Ionization energy
- argon: 1521 kJ/mol
- thulium: 597 kJ/mol
- rhenium: 756 kJ/mol
- zirconium: 640 kJ/mol
- lutetium: 524 kJ/mol
- chlorine: 1251 kJ/mol